Computed values

At the DFT (r2SCAN) level, Ba1 Mg3 Sn3 (No. 11) shows a Ba 5p PDOS per atom integrated over occupied states of 6.0, a normalized first moment of the occupied Ba 5p projected density of states about EF of -13.94 eV, a Sn 5s PDOS per atom integrated over occupied states of 1.7, a normalized first moment of the occupied Sn 5s projected density of states about EF of -7.10 eV, a Sn 5p PDOS per atom integrated over occupied states of 3.8 and a normalized first moment of the occupied Sn 5p projected density of states about EF of -2.02 eV.

As measured, unstrained WSe2 (2H, P63/mmc) has a band gap of 1.2 eV. According to r²SCAN+rVV10, 2H-tungsten diselenide (under biaxial strain of +1.5% in the (0001) plane) has a calculated energy band gap of 1.06 eV.

According to DFT (r2SCAN), Ni3 Pd6 Sb1 (No. 12) has a ΔEf of -0.12 eV/atom.

According to r²SCAN, against HSE06's band edges, interstitial Cu in dolomite-type SrSn(BO3)2 (R-3) has a defect donor level below the conduction band edge of 1.78 eV, an acceptor energy level EA measured from the top of the valence band of 3.99 eV and a depth ΔE of the deepest defect level from the closer of Ec and Ev of 1.78 eV.

At the r²SCAN with HSE06 band edges level, Al on the Y site (Al_Y) in Al1 F6 Y1 (No. 225) (remark: further charges may be stable) shows a 0–0 transition energy for electron capture starting from charge state +1 of 6.80 eV, a Franck-Condon shift dFC for capture of an electron by a center of charge +1 of 3.16 eV, an average phonon energy ⟨ħω⟩ for electron trapping at a defect of charge +1 of 53 meV, a HR factor S, lower limit (e⁻ capture, charge state +1) of 59.8, a classical NMP barrier (e⁻ capture, initial charge state +1) of 1.05 eV and a luminescence band maximum for radiative capture of an electron by the defect with charge +1 of 3.64 eV.

According to r²SCAN + SOC, B4 Ir4 Y1 (No. 86) (remark: The undoped crystal's own electrons and holes change the coefficient by 10 μV/K or more up to 10²¹ per cm³ at 300 K, up to 10²¹ at 600 K and up to 10²¹ at 900 K, and the second set's often at heavier doping and lower temperature too. Those values hang on the overlap, and on giving electrons and holes the same relaxation time. r2SCAN can close a real gap. HSE06 gives these bands no gap) has a thermopower S (undoped, a direction, 300 K) of -3 μV/K, a thermopower S (undoped, a direction, 600 K) of -16 μV/K, a thermopower S (undoped, a direction, 900 K) of -26 μV/K, an undoped c-axis Seebeck coefficient at room temperature of 14 μV/K, an undoped c-axis Seebeck coefficient at 600 K of 22 μV/K and an undoped c-axis Seebeck coefficient at 900 K of 32 μV/K.

At the DFT (PBEsol) level, Au1 In1 Ni1 (No. 216) shows a min. optical phonon freq. at Γ (imag. as negative) of 125.1 cm⁻¹.

At the DFT (r2SCAN) level, Se1 Zr1 (No. 62) shows a reflectivity at 450 nm of 40 %, a reflectivity at 550 nm of 44 %, a reflectivity at 633 nm of 45 % and a reflectivity at 650 nm of 45 %.

According to r²SCAN+rVV10, a hexagonal Ta3AlC2(0001)/cubic ThN(100) stack has an interfacial work of separation of 2.78 J/m^2, a d_min (film–substrate) of 3.09 Å and a contact potential across the interface of 2.79 eV.

At the DFT (r2SCAN) level, Al2 Mo1 V5 (No. 115) shows a NN V–V separation of 2.37 Å, a shortest V–Mo distance of 2.40 Å and a shortest V–Al distance of 2.68 Å.

According to r²SCAN+rVV10, Au2CdZn (Fm-3m) has a ρ of 13.96 g/cm³, an energy above the lowest-energy combination of other phases of 51 meV per atom, an E_coh per atom of 2.83 eV/atom and a total DOS at the Fermi energy of 0.23 per eV per atom.

According to DFT (r2SCAN), chalcopyrite zinc germanium nitride has a ΔEf of -0.33 eV/atom.

According to hybrid DFT (HSE06), RuAsSe (P21) (+3% biaxial strain in the (001) plane) has a calculated energy band gap of 1.69 eV.

At the r²SCAN shifted to the HSE06 gap level, Bi1 F1 O3 S1 (No. 11) shows a refractive index n (λ → ∞) of 1.81, an optical permittivity ε_opt of 3.29, a RI at 589 nm of 1.85, a long-wavelength birefringence of 0.134, a birefringence at a wavelength of 589 nm of 0.144 and a V-number of 30.

According to r²SCAN+U, SrNiO3 (P63mc) has an E(VB) − E(VB−1) of 0.29 eV.

According to HISS, Ga1 Ir1 Sc1 (No. 62) has a N(E) within ~0.4 eV of EF of 0.387 states/eV per atom.